Computed values

Compound  Space group  Case  lab value  Method  Result
CdSnSeS  R-3m, No. 166  superlattice, 2/2 stacking  -  DFT (PBEsol)  computed band gap Eg 0.0 eV
sodium tetratungstate (Na₂W₄O₁₃)  C2, No. 5  -  -  DFT (r2SCAN)  ρ 6.28 g/cm³; E_hull (compound itself excluded from the hull) -2 meV per atom; E_coh 6.06 eV/atom
CaAl2Si2-type Mg₂BaAs₂  -  temperature: 300, grain: 50  -  Boltzmann equation in r²SCAN  average lattice thermal conductivity at 300 K from the Boltzmann transport equation with r2SCAN 6.16 W/(m K); minimum over directions of the lattice thermal conductivity κl at 300 K from r2SCAN Boltzmann transport 5.13 W/(m K); ratio of κL in the most conductive direction to that in the least conductive at 300 K (Boltzmann transport, r²SCAN) 1.30; average relative linewidth ⟨Γ/ω⟩ at 300 K from the r2SCAN phonon Boltzmann equation 1.0 %; fraction of the phonon thermal conductivity carried by interband tunneling at 300 K (r2SCAN BTE) 1 %; κL (r2SCAN, T = 300 K, grain size 50 nm) 3.2 W/(m K)
GaLiGe₆Te₂  P3m1, No. 156  -  -  hybrid DFT (HSE06)  computed band gap Eg 0.0 eV
indium(II) telluride (InTe)  P6₃/mmc, No. 194  two-dimensional structure, 3L  -  PBE+D3(BJ)  energy of cleavage 0.3 J/m²
α-gallium mononitride  -  in the AlN lattice  unstrained GaN (wurtzite, P63mc): band gap 3.4 eV (optical)  PBE0  computed band gap Eg 4.6 eV
SnCsIO₆  P312, No. 149  -  -  DFT (r2SCAN)  cell volume per atom 18 Å³ per atom
yttrium monobromide (YBr)  C2/m, No. 12  -  -  r²SCAN+rVV10  ρ 4.95 g/cm³; E_coh 4.32 eV/atom; DOS at EF 0.341 per eV per atom
Fe₂PrNaO₅  P2₁2₁2₁, No. 19  -  -  DFT (r2SCAN)  maximum altermagnetic splitting ΔE_max 0.04 eV; average altermagnetic spin splitting 0.008 eV; energy gain of the most stable altermagnetic configuration over the lowest non-altermagnetic one 24.9 meV per magnetic atom
LuSF  P4/nmm, No. 129  -  LuSF (R-3m): volume 18.72 Å³/atom (diffraction)  DFT (r2SCAN)  cell volume per atom 15 Å³ per atom
PdNa₂O₂  C2/m, No. 12  -  PdNa2O2 (orthorhombic): density 4.6 g/cm³ (X-ray density, X-ray diffraction)  r²SCAN+rVV10  ρ 4.83 g/cm³; E_hull (compound itself excluded from the hull) 30 meV per atom; E_coh 3.70 eV/atom
HfZr₂CN₂  I4/mmm, No. 139  -  -  DFT (PBEsol)  ρ 9.282 g/cm³; mean nearest-neighbor separation 2.278 Å; length of lattice vector a 3.230 Å; cell parameter along the c axis 13.75 Å; mean Zr-site bond distance (CN = 6) 2.287 Å
TiPtSr₂O₆  I4/m, No. 87  -  -  hybrid DFT (HSE06)  computed band gap Eg 2.6 eV
MoSeTe  -  two-dimensional structure, parallel-stacked bilayer, Te on top of Se  -  PBE+D3(BJ)  computed band gap Eg 0.8 eV
caesium tin iodide (CsSnI₃)  Pm-3m, No. 221  temperature: 300  CsSnI3 (Pnma): volume 43.59 Å³/atom (300 K, diffraction)  PET-OMAD, anharmonic (SCPH), at 300 K (on a structure that the potential relaxed and DFT didn't)  V(300 K) from SCPH with an ML potential 47.36 Å³ per atom
LaHfNbO6  C2  -  -  DFT (PBE)  ρ 6.56 g/cm³; E_hull (compound itself excluded from the hull) 56 meV per atom; E_coh 7.24 eV/atom
SnPbSe₂  R-3m, No. 166  -  -  DFT (PBEsol)  ρ 7.343 g/cm³; mean nearest-neighbor separation 2.997 Å; length of lattice vector a 4.259 Å; cell parameter along the c axis 20.89 Å; mean Sn-site bond distance (CN = 6) 2.980 Å
BiTe₂  P-3m1, No. 164  -  -  DFT (PBEsol)  ρ 7.91 g/cm³; DOS at EF 0.67 per eV per atom
TaLa₃O₄N₂  Pc, No. 7  -  -  DFT (r2SCAN)  total magnetic moment per atom 0.0 μB per atom
strontium pernitride (SrN₂)  I4/mmm, No. 139  -  -  PBEsol with the coupling to phonons  Sommerfeld constant γ 4.34 mJ/(mol K²)
aluminium orthoborate (AlBO₃)  P2₁/c, No. 14  -  AlBO3 (R-3c): volume 7.91 Å³/atom (diffraction)  DFT (r2SCAN)  cell volume per atom 8 Å³ per atom
ReTlCl₆  F-43m, No. 216  -  -  DFT (r2SCAN)  total magnetic moment per atom 0.2 μB per atom
BiBaRa  I4/mmm, No. 139  wavelength: 633, thickness: 10  -  r²SCAN+rVV10  colour coordinate b* 2; CIELAB chroma 3; solar absorptance αs (flat surface) 65 %; light transmittance τv of a layer of thickness 10 nm under daylight illumination 33 %; hyperbolic window width ΔE 0.18 eV; polarization contrast in reflectance at 633 nm 11 points
Sr₂(C₂HO₄)₂(C₂O₄)·2H₂O  P2₁/c, No. 14  -  -  DFT (r2SCAN)  total magnetic moment per atom 0.0 μB per atom